When GaAl2N3 in I-4m2 is calculated with GGA-PBEsol, the min. optical phonon freq. at Γ (imag. as negative) is 210.6 cm-1, the lattice thermal conductivity (κ_xx + κ_yy + κ_zz)/3 at 300 K is 118.5 W/mK, the phonon thermal conductivity perpendicular to the c-axis at 300 K is 142.0 W/mK and the average κ_L at 300 K (isotopically pure) is 123.9 W/mK.

We ran GGA-PBEsol on ordered Ge₀.₂₅Si₀.₇₅ in P4̄m2 (biaxially strained by -2.4% in the (001) plane) and found that its Debye temperature (elastic) is 507.0 K.

When a (001)-oriented Gd₂RuPd surface in P4/mmm is calculated with RPBE, the DFT-RPBE adsorption energy E_ads of N is -1.07 eV.

When TiP-type ZrAs in P63/mmc (at 4 GPa) is calculated with r²SCAN, the unit-cell edge length a is 3.788 Å, the c is 12.80 Å, the crystal density is 6.939 g/cm3, the average distance from each atom to its closest neighbor is 2.680 Å, the shortest As–neighbor distance in the first coordination shell is 2.649 Å and the longest As bond length in the first coordination shell is 2.773 Å. As measured, ZrAs (hexagonal, P63/mmc) at ambient pressure has a = 3.8, c = 12.87 Å.

We ran r2SCAN+U on LiCoFeF₆ in P321 and found that its cell volume per atom is 11.1 Å^3/atom.

When a nanosheet of ordered In₀.₅Ga₀.₅S (two monolayers in the same orientation, sulfur above gallium) is calculated with PBE+D3(BJ), the binding energy per unit area between the two layers is 0.283 J/m^2.

We ran GGA-PBEsol on fluorite-type PtGa₂ in Fm3̄m and found that its cell volume per atom is 17.3 Å^3/atom. Experiment gives PtGa2 (Fm-3m) a volume of 17.21 Å³/atom (diffraction).

We ran r²SCAN on Mo3Ag in Pm-3m and found that its electrical resistivity at 300 K is 12.1 μΩ·cm.

We ran GGA-PBEsol on Ti₂NbCN₂ in P3m1 and found that its formation energy per atom is -1.43 eV atom⁻¹.

When KClF₂ in P4/mmm is calculated with r2SCAN+rVV10, the cell volume per atom is 19.1 Å^3/atom.

When CuAlS₂ in F4̄3m is calculated with r²SCAN, the cell volume per atom is 18.5 Å^3/atom. Experimentally, CuAlS2 (I-42d) has a volume of 18.57 Å³/atom (diffraction).

When wurtzite ZnS in P63mc (at 10 GPa) is calculated with PET-OMAD-S (machine-learned potential), the bulk modulus K is 121 GPa. In the lab, ZnS (P63mc) at ambient pressure shows a bulk modulus of 76.4 GPa (single crystal).

We ran GGA-PBE on BiCu₂O₄ in I4₁/a and found that its cell volume per atom is 12.0 Å^3/atom.

We ran rev-vdW-DF2 on TlBiSBr2 in P21/m and found that its theoretical minimum vertical gap of the isolated monolayer minus its band gap is 0.00 eV, its depth of the highest occupied state below the vacuum level in an isolated layer is 6.75 eV, its vacuum level difference across the freestanding monolayer is 0.00 eV, its theoretical bandgap difference ΔE_g (isolated layer minus bulk crystal) is 0.05 eV and its net sheet magnetisation of a free-standing layer is 0 μB per nm².

When BiSiTe₃ in R3̄ is calculated with r2SCAN with spin-orbit coupling, the VB-edge spin splitting Δ_v from r2SCAN is 0.000 meV, the Rashba parameter at the VBM (r2SCAN) is 0.00 eV Å, the CBM spin splitting (r2SCAN) is 0.000 meV, the Rashba parameter at the conduction band minimum (r2SCAN) is 0.00 eV Å and the r2SCAN VBM valley splitting is 0.000 meV.

When RbLiCl2 in Cmcm is calculated with r2SCAN+rVV10, the cell volume per atom is 26.0 Å^3/atom.

When perovskite CsCaF₃ is calculated with HSE, the theoretical minimum direct energy gap is 9.108 eV.

When Tl₂Cu₂HfSe₄ in C2/m is calculated with r2SCAN+rVV10, the formation energy per atom is -0.77 eV atom⁻¹.

We ran r2SCAN+rVV10 on CdAs in P2₁/c and found that its bulk modulus K is 59 GPa.

When antifluorite Rb₂Se is calculated with GGA-PBE, the electron band mass is 0.32 mₑ.

We ran r²SCAN on NaLa2Cu3P3 in P63/mcm and found that its crystal density is 5.51 g/cm3, its signed distance to the hull of all other phases (positive above) is 50 meV per atom, its cohesive energy (E_coh) is 4.33 eV atom⁻¹ and its N(E_F) is 0.51 per eV per atom.

When perovskite-type ScRh₃B is calculated with r²SCAN, the DOS near E_F (about ±0.2 eV) is 0.618 states/eV per atom, the unscreened plasma energy averaged over polarisation directions is 3.705 eV and the ρ × λ (directional average) is 12.31 10⁻¹⁶ Ω m².

We ran VASP (PBEsol with hybrid band edges) on 4H-SiC with aluminum doping of 10^20.1 cm⁻³ for a growth temperature of 2100 °C and an anion share of 1 and found that its decimal logarithm of the hole number density per cubic centimetre is 17.71, its decimal logarithm of the compensation charge density in cm⁻³ is 17.7 and its supersaturation in energy terms is -0.106 eV.

We ran GGA-PBE on Si₃(BO₃)₄ in P4̄3m and found that its theoretical minimum direct band gap is 5.29 eV.